First-principles data

formula	space group	system	theory	remark	volume per atom [Å³ per atom]	lab value
AgCdInPo3	Cm	-	DFT (r2SCAN)	-	37.8	-
Ti3RuSe6	R-3	-	DFT (r2SCAN)	-	19.7	-
Cs2TlAs	Amm2	-	DFT (PBEsol)	-	42.5	-
Gd3GaO	Pm-3m	-1.2% uniaxial deformation along [001]	hybrid DFT (HSE06)	not the ground state	21.7	-
CuGa3As2Se2	P-4m2	at p = 3 GPa	DFT (r2SCAN)	-	21.5	-
Cd2Pb2Se3Te	P3m1	-	DFT (r2SCAN)	-	35.5	-
HfTiMn3Al	R3m	-	DFT (r2SCAN)	-	15.5	-
Li4Ce3Sn4	Immm	-	DFT (r2SCAN)	-	24.4	-
OsBeGe	Fdd2	-	DFT (r2SCAN)	-	12.2	-
Sc5In2Ga2	Cmce	-	DFT (r2SCAN)	-	22.1	-
LaCu3	Cmcm	-	DFT (r2SCAN)	-	17.6	-
ScInS2	P6_3/mmc	-	MACE-MPA-0 (machine-learned potential)	-	22.9	-
MoCl6	P-31m	at p = 0.5 GPa	r2SCAN+D3(BJ)	-	24.0	-
Pb2O3	R-3	-	DFT (r2SCAN)	-	17.8	Pb2O3 (P21/c): volume 15.28 Å³/atom (diffraction)
Co2Pd2GeSi	P4mm	-	TM	-	13.6	-
MgCoSn	Pnma	-	DFT (r2SCAN)	-	18.6	-
SrCuScS3	Cmcm	-	DFT (r2SCAN)	-	20.1	-
LaRh2Cu3	P6/mmm	-	DFT (r2SCAN)	-	16.0	-
Ba2Pt4GaGe3	P-4m2	-	DFT (r2SCAN)	-	20.9	-
LaSc2F3At6	Cm	-	rVV10	-	29.4	-
Nb8Fe	Fmmm	at p = 4 GPa	DFT (r2SCAN)	-	16.7	-
In2Se5	I4/m	-	PET-MAD-S 1.6 (machine-learned potential)	-	28.3	-
ZrOTe	P4/nmm	-	r2SCAN+rVV10	-	19.9	-
Hf2MnPt9	I4/mmm	-	PET-OMat-S (machine-learned potential)	not the ground state	15.9	-
Zn2ZrO4	Imma	-	DFT (r2SCAN)	-	11.8	-
Ti2GaN	R-3m	-	DFT (r2SCAN)	-	12.9	-
Hg3S2Te	Cc	Cc site ordering	DFT (r2SCAN)	-	29.0	-
C7H19IN2	P2_1	-	r2SCAN+rVV10	-	9.1	-
Ba2Hg3Sn	Cm	-	r2SCAN+rVV10	-	30.9	-
Lu3Y13O24	P1	-	DFT (r2SCAN)	-	14.7	-
LaCu2	P6/mmm	-	MS2	-	20.1	volume 20.76 Å³/atom (diffraction)
Nb5MoSn2	P-4m2	biaxially strained by -3% in the (001) plane	DFT (r2SCAN)	-	17.5	-